Calculated properties

formula, space group, case, measured, method, remark, result
hexagonal HfB2, -, -, "shear modulus 223 GPa (ceramic), Young's modulus 480 GPa (hexagonal), Poisson's ratio 0.12 (polycrystal)", vdW-DF-cx, -, isotropic shear modulus 247 GPa; isotropic Young's modulus 563 GPa; isotropic Poisson's ratio 0.139; elastic constant C11 606 GPa; elastic constant C12 68.9 GPa; elastic constant C13 134 GPa
Be in Ir at 900 K, -, -, -, r2SCAN meta-GGA, -, free energy of segregation to grain boundaries -0.610 eV; segregation energy at the deepest site -1.108 eV; volume added per dissolved atom -3.716 Å³
MnGeF6, No. 14, -, -, r2SCAN+U, -, quadrupole coupling size (Ge) 0.895 MHz; highest NQR line (Ge) 0.148 MHz
MnCoRuGe, No. 216, -, -, r2SCAN meta-GGA, -, permittivity at 633 nm (ε1) 17; permittivity at 633 nm (ε2) 23
Ti6Nb3NiPd2, No. 65, sheared by +3.38% between the [100] and [001] axes, -, PET-OMat-S (machine-learned potential), -, lowest optical phonon at the zone centre (negative if imaginary) 64.47 cm⁻¹
Y6C2OS3, No. 12, -, -, r2SCAN meta-GGA, -, permittivity at 633 nm (ε1) 4.7; permittivity at 633 nm (ε2) 2.2
2H-WSe2, P63/mmc, Ru on W's site, -, HSE06 hybrid DFT, -, zero phonon line (electron capture at charge +1) 1.04 eV; relaxation energy (electron capture at charge +1) 0.18 eV; mean phonon energy (electron capture at charge +1) 17 meV; lower bound on the Huang Rhys factor (electron capture at charge +1) 11.1; classical barrier to nonradiative capture (electron capture at charge +1) 1.01 eV; emission peak if radiative (electron capture at charge +1) 0.86 eV
Ni81P19 glass, -, -, -, r2SCAN meta-GGA, a learned potential made the glass, density 8.24 g/cm³
Sr2LaUS6, P21/c, -, -, HSE06 hybrid DFT, -, calculated least direct gap 2.62 eV
tetragonal La2CoO4, I4/mmm, -, -, r2SCAN+U, without LO-TO splitting, top optical phonon 674 cm-1
RhAs2, No. 14, -, -, r2SCAN meta-GGA, -, bulk over shear modulus 1.60; longitudinal sound speed 5.80 km/s; transverse sound speed 3.38 km/s; mean sound speed 3.75 km/s; Debye temperature 430 K; minimum lattice thermal conductivity 1.0 W/(m K)
FeBr3, No. 148, -, -, r2SCAN+U+rVV10 shifted to the HSE06 gap, -, refractive index at long wavelengths 2.32; electronic permittivity 5.37; refractive index at 589 nm 2.74; birefringence at long wavelengths 0.121; birefringence at 589 nm 0.311; onset of direct absorption at 1 per μm 2.36 eV
Sc3TaRu4(3 1 4) slab, No. 139, -, -, r2SCAN meta-GGA, -, work function 3.6 eV
PbHg2Cl6, No. 2, -, -, r2SCAN+rVV10, -, electron mass (at 6° from [1−10]) 0.69 m_e; electron mass (at 26° from [11−1]) 0.92 m_e; electron mass (at 5° from [101]) 3.3 m_e
Sr5NbN4F2, No. 38, -, -, r2SCAN meta-GGA, -, mean Bader basin volume (Sr) 19.2 Å³; mean Bader basin volume (Nb) 12.6 Å³; mean Bader basin volume (N) 20.0 Å³; mean Bader basin volume (F) 15.4 Å³
monolayer ZrSe2 on a Pb(110) electrode, -, -, -, r2SCAN+rVV10, -, unrelaxed work of separation 0.520 J/m²; spacing 2.846 Å; work function of the contact 3.781 eV; change of vacuum level on adding the sheet 1.281 eV
La4O, No. 221, -, -, r2SCAN+rVV10, -, spin polarisation at Fermi level 7 %
chalcopyrite CdGeP2, I-42d, electrons, -, PBEsol on HSE06 bands, -, drift mobility at 300 K 3400 cm²/(V s); weighted mobility at 300 K 130 cm²/(V s); diffusion coefficient at 300 K 88 cm²/s; momentum relaxation time at 300 K 240 fs; acoustic branches share of resistance to nearest 5 percent 5; conductivity mass at 300 K 0.12 m_e
ZnCo3(P2O7)2, P21/c, -, -, r2SCAN+U, -, net moment 0.0 μB/atom
ordered CdTe0.25Se0.75, No. 215, "Co_Cd center, at the allowed chemical potentials that minimize its formation energy", -, r2SCAN+rVV10 with HSE06 band edges, -, formation energy with Fermi level in mid gap 0.35 eV
Sr4PdIn3, No. 25, -, -, r2SCAN meta-GGA, -, "electrons per atom (filled shells, Pd 4d) 9.6; band centre from the Fermi level (filled shells, Pd 4d) -2.76 eV; electrons per atom (filled shells, In 5s) 1.5; band centre from the Fermi level (filled shells, In 5s) -5.29 eV; electrons per atom (filled shells, In 5p) 2.8; band centre from the Fermi level (filled shells, In 5p) -1.38 eV"
D03 Fe3Co, Fm-3m, -, -, DFT (PBEsol), -, phonon-limited resistivity at 300 K along the best direction 5.67 μΩ cm; mean spin polarisation of a current that phonons alone scatter 75 %; size of the mean spin polarisation of a current that phonons alone scatter 75 %; largest spin polarisation along any direction of a current that phonons alone scatter 75 %
ZnIn2Ga3, No. 8, -, -, r2SCAN meta-GGA, -, permittivity at 633 nm (ε1) -44; permittivity at 633 nm (ε2) 31
BaSn(AsO4)2, P-3, -, -, r2SCAN meta-GGA, -, electron Frohlich coupling 3.17; electron polaron binding 132 meV; electron polaron mass 0.92 m_e; hole Frohlich coupling 6.98; mean longitudinal polar phonon 40 meV
ordered Sr0.5Ca0.5Ni2, No. 216, -, -, r2SCAN meta-GGA, -, bulk modulus 91 GPa
wolframite-type NiWO4, -, -, "a = 4.6, b = 5.666, c = 4.912 Å (powder X-ray diffraction, on the paper's own axes)", HSE06 hybrid DFT, not the ground state, lattice constant a 4.614 Å; lattice constant b 5.675 Å; lattice constant c 4.903 Å; density 7.930 g/cm³; mean distance to the nearest neighbour 1.868 Å; β of the conventional cell 89.99 °
KTlGa2Br8, R-3, -, -, r2SCAN+rVV10, -, energy above hull 17 meV/atom; cohesive energy 2.92 eV/atom; density 4.26 g/cm³; formation energy with spin-orbit coupling -1.137 eV/atom
ferroelectric orthorhombic HfO2, -, La_Hf–La_Hf complex, -, HSE06 hybrid DFT, -, net spin moment (charge 0) 0 μB; net spin moment (charge -2) 0 μB
Y2SiO5, No. 14, "V_O center, on the 4e position, fractional coordinates 0.29, 0.07, 0.34", -, r2SCAN with HSE06 band edges, -, emission width at 300 K (electron capture at charge +1) 0.75 eV
MgPd2In2, No. 164, -, -, r2SCAN meta-GGA, -, field gradient Vzz (Mg) 2.42 ×10²¹ V/m²; field gradient's asymmetry (Mg) 0.00; quadrupole coupling size (Mg) 11.6 MHz; highest NQR line (Mg) 3.49 MHz; field gradient Vzz (Pd) -2.63 ×10²¹ V/m²; field gradient's asymmetry (Pd) 0.00
ordered SnSe0.5S0.5, No. 11, -, -, r2SCAN+rVV10, -, electron mass within layers 0.23 m_e; electron density of states mass 0.52 m_e; effective density of conduction states at 300 K 9.4e+18 per cm³; distance to the next conduction band 0.69 eV; hole mass 0.38 m_e; hole mass within layers 0.27 m_e
Ca6Al3Si8N18, P1, -, -, r2SCAN meta-GGA, -, elastic constant (C44) 73.5 GPa; elastic constant (C55) 96.9 GPa; elastic constant (C66) 131 GPa; elastic constant (C14) -0.2 GPa; elastic constant (C15) -2.2 GPa; elastic constant (C16) 3.3 GPa